Simulation summary

| compound | symmetry | case | theory | remark | static dielectric constant κ | experiment |
|---|---|---|---|---|---|---|
| Ca3Ga2N4 | C2/m, No. 12 | - | r2SCAN | - | 15.3 | - |
| dilithium tetraborate | I4_1cd, No. 110 | - | r2SCAN | - | 6.2 | static permittivity = 8.2 (single crystal, SAW substrate) |
| K2GaScO4 | P2/m, No. 10 | - | r2SCAN+D3(BJ) | - | 14.0 | - |
| Ba2CuZnO4 | P4/mmm, No. 123 | - | r2SCAN and HSE06 | - | 11.0 | - |
| SiN2 | Pa-3 | -1% uniaxial strain along [111] | PBEsol | - | 10.9 | - |
| sulvanite-type copper tantalum telluride | - | - | r2SCAN and r2SCAN+rVV10 | - | 9.2 | - |
| tetragonal YNbO4 | I41/a | -0.75% uniaxial strain along [001] | r2SCAN | - | 18.9 | - |
| Y6MnSi2S14 | P3, No. 143 | - | r2SCAN and PBEsol+U | - | 17.4 | - |
| ScCuSe2 | P-42_1m, No. 113 | on the lattice of ScCuS2 | r2SCAN | doubtful | 18.7 | - |
| ordered Al1.5In0.5S3 | R3, No. 146 | - | r2SCAN | - | 15.9 | - |
| orthorhombic praseodymium orthogallate | - | - | r2SCANh | - | 20.6 | static permittivity = 24 (low-frequency dielectric measurement) |
| dolomite-type MgSn(BO3)2 | - | - | r2SCAN | - | 8.1 | - |
| CsCl-type KH | Pm-3m | +1.2% biaxial strain in the (001) plane | PBEsol | - | 11.6 | - |